Calculated properties

| crystal | space group | case | method | remark | calculated bandgap [eV] | observed |
|---|---|---|---|---|---|---|
| Ga2B4As3Sb3 | P3m1, No. 156 | - | WC | - | 0.3 | - |
| PtS (platinum(II) sulfide) | P42/mmc, No. 131 | - | HSE06 | - | 1.6 | optical gap = 0.8 eV (298 K) |
| ZnMnO2 | Pmc21, No. 26 | - | r2SCAN | - | 0.7 | - |
| Sc4ZnGaO | Cmcm | - | r2SCAN | - | 0.0 | - |
| LiInSnCl6 | P-31c, No. 163 | - | HSE06 | - | 3.3 | - |
| Y2AgSi3 | Imm2, No. 44 | - | r2SCAN | - | 0.0 | - |
| BaGaF5 | C2/c, No. 15 | - | HSE06 | - | 8.2 | - |
| CuV(PO4)2 | P21/m, No. 11 | - | HSE06 | - | 2.7 | - |
| ordered Ti0.8Zr0.2S2 | P-3m1, No. 164 | fixed Ti4ZrSe10 cell | optB88-vdW | - | 0.4 | - |
| TaPtGa | F-43m, No. 216 | - | HSE06 | - | 1.6 | - |
| NF3 (nitrogen trifluoride) | Pa-3, No. 205 | - | HSE06 | - | 9.2 | - |
| CdInAsS | R3m, No. 160 | - | HSE06+D3 | - | 1.0 | - |
| Ru2Rh4In5Ga | I4mm, No. 107 | +2% [110] uniaxial strain | PBEsol | - | 0.0 | - |
| Ni2AuSn | Cmcm, No. 63 | - | LDA | - | 0.0 | - |
| (C4H4N2)(C6H2O4Cl2) | P-1, No. 2 | - | HSE06 | - | 2.3 | - |
| AgCuF3 | C2/m, No. 12 | - | HSE06 | - | 3.2 | - |
| LuNbO4 | C2/c | on the lattice of BiNbO4 | RS-DDH | - | 5.7 | - |
| Ti6NiIn | Pm-3, No. 200 | external pressure of 1.5 GPa | HISS | - | 0.0 | - |
| n = 2 Ruddlesden–Popper phase SrPr2Al2O7 | - | - | HSE06 | 4f levels left out | 4.6 | - |
| Na2LiInBr2Cl4 | P1, No. 1 | -0.8% [100] uniaxial strain | r²SCAN+D3(BJ)-ATM | - | 3.9 | - |
| NaAsS2 | P21/c, No. 14 | - | r2SCAN | - | 1.5 | band gap = 2.23 eV |
| Ta2Se | P4/nmm, No. 129 | - | r²SCAN+D4 | - | 0.0 | band gap = 0 eV (a metal, no gap) |
| La5Sn3P | P63/mcm | - | HSE06 | - | 0.0 | - |
| BaPd(IO3)4 | P1, No. 1 | at the r2SCAN geometry | TASK | - | 2.4 | band gap = 1.97 eV (UV-vis diffuse reflectance) |